Calculated properties

Pt2ZrSi2 (#139)
functional: PET-OMAD-S (machine-learned potential)
remark: without LO-TO splitting
highest zone-center phonon frequency: 566 cm⁻¹

cristobalite-type boron phosphate, at 8 GPa
functional: PBEsol
volume: 9.4 Å³ per atom
expt.: BPO4 (I-4) at ambient pressure: volume = 10.38 Å³/atom (diffraction)

L12 SnPt3, +2% biaxial strain in the (001) plane
functional: PBEsol
volume: 16.3 Å³ per atom
expt.: unstrained SnPt3 (Pm-3m): volume = 16.00 Å³/atom (diffraction)

CoFe3As2 (#115)
functional: r2SCAN
density: 7.54 g/cm³
energy above competing phases: 108 meV/atom
cohesive energy: 4.13 eV/atom
states at Fermi level: 0.34 per eV per atom

AlLiCs2F6 (#225)
functional: r2SCAN+rVV10
density: 4.61 g/cm³
energy above competing phases: 67 meV/atom
cohesive energy: 4.66 eV/atom

LiCaTl (P-6m2)
functional: r2SCAN, for the best-conducting or the mean polarisation
energy of the lowest plasmon for the best-conducting or the mean polarisation: 4.57 eV

GaAg2LiF6 (#225)
functional: r2SCAN
calculated band gap: 2.64 eV

Cd3K2Te4 (#132)
functional: r2SCAN+rVV10
density: 4.97 g/cm³
energy above competing phases: 37 meV/atom
cohesive energy: 2.53 eV/atom
expt.: Cd3K2Te4 (orthorhombic): density = 4.93 g/cm³ (193 K, calculated from X-ray cell)

ordered LiMg0.5Zn0.5 (#216)
functional: r2SCAN
phonon-limited resistivity at 300 K along the best direction in r2SCAN: 8.80 μΩ cm
ratio of the highest to the lowest resistivity by direction in r2SCAN: 1
phonon-limited resistivity at 77 K by Ziman's formula: 1.33 μΩ cm
rise of the phonon-limited resistivity with temperature at 300 K in r2SCAN: 0.37 % per K
Drude lifetime of the electrons at 300 K in r2SCAN: 10.4 fs
plasma energy in r2SCAN: 7.30 eV

TaHf2C3 (#164)
functional: PBEsol
density of states within about 0.2 eV of the Fermi level: 0.231 states/eV per atom
shear modulus (Hill average): 214.6 GPa
Young's modulus (Hill average): 514.8 GPa
elastic constant C11: 562.3 GPa
elastic constant C12: 136.6 GPa
elastic constant C13: 157.8 GPa

FeCa2O4 (#61), double counting: following, kelvin: 600
functional: PBEsol+DMFT at 600 K, paramagnetic
gap of the paramagnet by DMFT: 0.0 eV
paramagnet's largest lasting local moment along one axis by DMFT: 3.7 μB
largest instantaneous local moment along one axis by DMFT: 3.89 μB

VGeSi (#129)
functional: PBEsol
elastic constant C33: 329.6 GPa
elastic constant C44: 178.4 GPa
Drude plasma energy (mean over directions): 4.513 eV
Drude plasma energy (in the basal plane): 4.839 eV
Drude plasma energy (along c): 3.775 eV
resistivity times mean free path, ρλ (mean over directions): 12.57 10⁻¹⁶ Ω m²

Pb4Na3KO6 (#146)
functional: HSE06 with spin-orbit coupling
Rashba coefficient of the valence edge in HSE06: 0.36 eV Å
overall share of the conduction edge's spins on one axis in HSE06: 46 %
excess of the least direct gap over the band gap with spin-orbit coupling in HSE06: 0.01 eV
overall share of the valence edge's spins on one axis in HSE06: 33 %
valley splitting of the valence edge in HSE06: 0.000 meV

Pt3Li2 (#166)
functional: r2SCAN
net magnetic moment: 0.00 μB per atom

SrLiP (#194)
functional: r2SCAN+rVV10
static permittivity behind the polarons: 19.4

B1 lithium fluoride, +1% biaxial strain in the (111) plane
functional: PBE0@PBE
calculated band gap: 12.09 eV
expt.: unstrained LiF (NaCl structure, Fm-3m): band gap = 13.6 eV